According to GGA-PBEsol, ordered InTe₀.₇₅S₀.₂₅ [Pm] has a shear modulus (VRH average) of 17.41 GPa, an aggregate Young's modulus Y (VRH) of 43.80 GPa, a highest zone-center phonon frequency of the computed cell of 262.3 cm^-1, an enthalpy of mixing ΔH_mix from the Pnnm end members InS and InTe of 23.85 meV atom⁻¹, a Poisson's ratio νH in the Hill approximation of 0.258 and a vL (polycrystal) of 2.903 km s⁻¹.
At the GGA-PBEsol level, KBa₂TlI₆ [R3] shows a wavenumber of the lowest-lying optical phonon at the Brillouin zone centre (negative if imaginary) of 21.05 cm^-1, an orientationally averaged electronic relative permittivity εr,∞ of 3.567, a long-wavelength refractive index n∞ averaged over polarisation directions of 1.889 and an optical birefringence (extraordinary minus ordinary) of -0.024.
According to PBEsol+DMFT, VRuIrGa [F-43m] (at 4.5 GPa) has a max. long-lived d moment (PM state) of 0.806 Bohr magnetons, a max. d-shell μ_inst of 1.934 Bohr magnetons and a quasiparticle mass enhancement factor m*/mb of 1.690.
According to r²SCAN, cubic Laves phase NbCr₂ (at 600 K) (remark: metallic, and in good metals electrons carry most of the heat; by r2SCAN, their part is 13 W/(m K) at 300 K; the lattice part leaves out scattering by electrons, so may be too high) has a κph of 20 W m⁻¹ K⁻¹, an isotopically pure lattice thermal conductivity of 20 W m⁻¹ K⁻¹, a lattice thermal conductivity at a grain size of 100 nm of 14 W m⁻¹ K⁻¹, a lattice component of thermal diffusivity of 6.7 mm²/s, a ρc_v of 2.94 MJ/(m³ K) and a Cv-weighted anharmonic phonon linewidth as % of frequency of 0.51.
At the r²SCAN level, BaAt₂O₇H₂ [C2/c] shows an energy above the convex hull of 21 meV atom⁻¹, a mass density of 6.31 g/cm^3 and a ΔHf (incl. SOC) of -0.983 eV atom⁻¹.
According to r2SCAN+rVV10, RbMgZnBr₅ [C2/c] has a m*_DOS (electrons) of 0.34 m0, a conduction-band effective DOS at 300 K of 5e+18 cm⁻³, an energy separation between the two lowest conduction bands of 0.70 eV, an effective hole mass of 3.2 m0, a density-of-states mass md* for holes of 4.7 m0 and a Nv at 300 K of 2.6e+20 cm⁻³.
At the r²SCAN level, AgSbSiO5 [Pnna] shows a CBM effective mass of 0.39 m0.
According to r²SCAN, K3AgF6 [P21/c] has an electron mass parallel to the b-axis of 7.8 m0, an electron mass parallel to the a-axis of 9.8 m0 and an effective electron mass along c* of 43 m0.
According to PBEsol+SOC, Ti₇TaN₈ [Fm3̄m] has an EPC constant λ of 0.81, a share of the total EPC constant due to the three lowest-frequency phonon branches of 8 %, a superconducting Tc of 13 K, a superconducting critical temperature Tc (anisotropic calculation) of 14 K, a Tc (McMillan) of 14 K and a Tc^AD of 15 K.
At the r²SCAN level, CuFeCr₄Se₄S₄ [F4̄3m] (at 600 K) shows a size of cubic forces relative to harmonic forces in per cent for classical thermal motion of 24, a percent 4-phonon contribution to τ⁻¹ of heat-carrying phonons of 14 and an off-diagonal contribution to lattice thermal conductivity in percent of 7.
According to r2SCAN+rVV10, C7H6FNO4 [C2/c] has a calculated electronic band gap of 3.54 eV.
According to r²SCAN, perovskite BaHfS₃ (at 300 K) has a frequency at which the normalised accumulated lattice thermal conductivity for 100 nm crystallites reaches 50% of 76 cm^-1 and a frequency at which the normalised accumulated lattice thermal conductivity for 100 nm crystallites reaches 90% of 143 cm^-1.
According to r²SCAN, Ag5VO4F2 [Amm2] has an αe of 3.00, an electron polaron stabilization energy of 107 meV, an electron effective mass including polaronic renormalisation of 3.1 m0, an αh of 4.46, a h⁺ polaron binding energy of 156 meV and an averaged LO-phonon energy ELO of 34 meV.
At the r2SCAN with HSE06 band edges level, a copper self-interstitial (Cuᵢ) in LaCuS₂ [P2₁/c] shows a (+1/-1) level relative to the valence band maximum of 2.04 eV and a (+1/-1) level's depth below the conduction band minimum of 0.15 eV.
At the r²SCAN level, ScZr₂Ni₄Ge₄ [Immm] (remark: metallic, and in good metals electrons carry most of the heat) shows a ratio of bulk to shear moduli (K/G) of 1.71, a speed of longitudinal sound waves of 6.05 km s⁻¹, a transverse acoustic velocity of 3.47 km s⁻¹, a mean sound speed of 3.85 km s⁻¹, a Debye temp. of 465 K and a minimum lattice contribution to the thermal conductivity of 1.2 W m⁻¹ K⁻¹.
According to r²SCAN, HfZr₆Ti₂ [P6/mmm] has a modulus of rigidity (G) of 55.6 GPa, an E of 141 GPa, a Poisson's ratio (μ) of 0.27, a mass density of 7.07 g/cm^3, a B of 102 GPa and an AU of 0.45.
According to r²SCAN, Cr₂GeC [R3̄m] has a mean atomic volume of 12.1 Å³ per atom.
At the r2SCAN+SOC level, holes in C₁₂H₁₂CdCl₂N₂O₂ [P1̄] shows a Seebeck coefficient at 300 K and a carrier concentration of 1e+18 cm⁻³ of 681 μV/K, a Seebeck coefficient at 300 K and a carrier concentration of 1e+19 cm⁻³ of 483 μV/K, a Seebeck coefficient at 300 K and a carrier concentration of 1e+20 cm⁻³ of 286 μV/K and a Seebeck coefficient at 300 K and a carrier concentration of 1e+21 cm⁻³ of 102 μV/K.
According to GGA-PBEsol, the (100) surface of TlCuBiCl₆ [C2] (3.5 Å film) has a largest atomic spin magnetic moment of 0.471 Bohr magnetons.
At the r2SCAN, for the best-conducting or the mean polarisation level, Li₃BC₂ [C2/m] shows a lowest plasmon excitation energy (polarization-averaged or polarized along the best-conducting direction) of 3.05 eV.
According to r²SCAN, AuCu3-type LaSn₃ has a dν/dP of the highest-wavenumber mode of 4.5 cm-1/GPa, a Grüneisen parameter of the highest-frequency mode of 1.90, a minimum mode Grüneisen parameter for frequencies at or above 50 cm-1 of 1.9 and a B of 59 GPa. As measured, LaSn3 (Pm-3m) has a bulk modulus of 51.5 GPa (295 K, from elastic constants of the neutron phonon dispersion).
According to r2SCAN+rVV10, Bi₂TeS₂ [R3m] (at 300 K) has an upper cut-off frequency enclosing 50% of the integrated spectral thermal conductivity κ(ω) of 23 cm^-1 and an upper cut-off frequency enclosing 90% of the integrated spectral thermal conductivity κ(ω) of 73 cm^-1.
According to r²SCAN, Hf₂ZrNi₄Ge₂Si₂ [Immm] has a modulus of rigidity (G) of 113 GPa, an E of 280 GPa, a Poisson's ratio (μ) of 0.24, a mass density of 9.33 g/cm^3, a B of 178 GPa and an AU of 0.08.
At the r2SCAN+rVV10 with HSE06 band edges level, the Ru(0001)–Sr-terminated SrHfO₃(010) interface shows a ΦBn of 2.43 eV.
According to SevenNet-l3i5 (machine-learned potential), ScBiSe₃ [P2₁/m] has a shear modulus (VRH average) of 13.45 GPa, an aggregate Young's modulus Y (VRH) of 35.19 GPa, a Poisson's ratio νH in the Hill approximation of 0.308, a vL (polycrystal) of 2.938 km s⁻¹, a S-wave velocity of the polycrystalline material of 1.549 km s⁻¹ and an elastic-constant Debye temperature TD of 167.7 K.
According to r²SCAN, Na₂W₂O₇ [P2₁] has a mean atomic volume of 12.4 Å³ per atom. Measurements on Na2W2O7 (Cmce) find a volume of 14.36 Å³/atom (diffraction).
According to r2SCAN+rVV10, pavonite (AgBi₃S₅) has a net magnetization of 0.00 μB per atom.
According to rev-vdW-DF2, Cr₃MnSe₈ [R3̄m] has an electronic DOS in a window of about ±0.4 eV centered on the Fermi energy of 0.562 states/eV per atom, a degree of spin polarisation around EF of 63.42 % and a largest atomic spin magnetic moment of 2.947 Bohr magnetons.
At the HSE level, the gallium–carbon complex (Ga_Si–Cᵢ) in diamond cubic Si [Fd3̄m] (remark: shallow levels aren't counted) shows a lower limit of the stable charge-state range of -1 e.
According to r²SCAN, La₃Ni₂Ga₂ [Pbcm] has a 5d-projected electron count per La site in the occupied bands of 2.3, a La 5d-band center vs. EF (occupied states) of -1.99 eV, a 4f-projected electron count per La site in the occupied bands of 0.2, a La 4f-band center vs. EF (occupied states) of -1.35 eV, a 3d-projected electron count per Ni site in the occupied bands of 8.8 and a Ni 3d-band center vs. EF (occupied states) of -1.92 eV.
At the r²SCAN level, LaCu2Si [P63/mmc] shows an electric field gradient Vzz at La of -5.88 ×10²¹ V/m², an EFG asymmetry parameter η at the La site of 0.00, a La NQCC (absolute value) of 29.3 MHz, a highest zero-field quadrupole resonance frequency of the La nuclei of 6.28 MHz, an electric field gradient Vzz at Cu of 4.38 ×10²¹ V/m² and an EFG asymmetry parameter η at the Cu site of 0.00.
At the r2SCAN and r2SCAN+rVV10 level, Cd8Te7Se [F-43m] (remark: signs depend on the cell's orientation) shows an ionic contribution to the Pockels coefficient r41 of 0.63 pm/V.